Simulation summary

DFT (r2SCAN) run on orthorhombic Hf2CuSi4 (No. 63), neutral copper vacancy (V_Cu), Cu-rich finished: formation energy E_f = 1.33 eV
DFT (r2SCAN) run on cubic CaSc2Se4 (No. 227) finished: high-frequency dielectric constant ε∞ (r2SCAN) = 6.05
DD-r²SCANH run on trigonal CsAgPtF6 (No. 149), on the lattice of RbAgPtF6 finished: theoretical bandgap = 6.36 eV
DFT (r2SCAN) run on orthorhombic TaCoRuPt (No. 47) finished: Co quadrupolar coupling constant CQ (absolute value) = 30.4 MHz, highest Co NQR frequency = 5.98 MHz, Ru-site Vzz = 6.27 ×10²¹ V/m², asymmetry parameter of the electric field gradient at Ru = 0.70, Ru quadrupolar coupling constant CQ (absolute value) = 69.7 MHz, highest Ru NQR frequency = 19.4 MHz
DFT (LDA) run on SrMg2PAs (I4mm) finished: V/N = 22.1 Å^3/atom
DFT (r2SCAN) run on tetragonal La2ScMg5 (No. 139) finished: shear modulus = 18.8 GPa, elastic modulus = 48.5 GPa, Poisson ratio (ν) = 0.29, density = 3.44 g/cm³, bulk modulus B = 37.6 GPa, elastic anisotropy index Aᵁ = 5.9
r²SCAN+U run on quadruple perovskite SrCu3Fe4O12 (No. 204) finished: average Bader volume of Sr = 13.9 Å³, average Bader volume of Cu = 8.8 Å³, average Bader volume of Fe = 7.3 Å³, average Bader volume of O = 11.0 Å³
DFT (r2SCAN) run on hexagonal La5Pb3C (No. 193) finished: Pb-site Vzz = 37.6 ×10²¹ V/m², asymmetry parameter of the electric field gradient at Pb = 0.45, C-site Vzz = -0.81 ×10²¹ V/m², asymmetry parameter of the electric field gradient at C = 0.00
DFT (r2SCAN) run on orthorhombic PtSnSe (No. 29), at 300 K finished: lattice contribution to the thermal conductivity parallel to a = 9.8 W/(m·K), lattice thermal conductivity along the b axis = 8.5 W/(m·K), LTC along the c-axis = 11 W/(m·K)
DFT (LDA) run on rock-salt indium(III) phosphide finished: V/N = 19.9 Å^3/atom [observed: InP (F-43m): volume = 25.41 Å³/atom (diffraction)]
DFT (r2SCAN) run on rhombohedral Mn2Fe2Co (No. 160) finished: highest magnetic moment on any atom = 3.26 Bohr magnetons, μ_0M_s = 0.00 T, absolute value of the spin polarization at EF = 0.00 %
r²SCAN+rVV10 run on hexagonal CsMgBr3 (cesium magnesium tribromide) (No. 194) finished: convex hull distance ΔE_hull = 0.0 meV per atom, energy of cohesion = 3.32 eV/atom, density = 4.14 g/cm³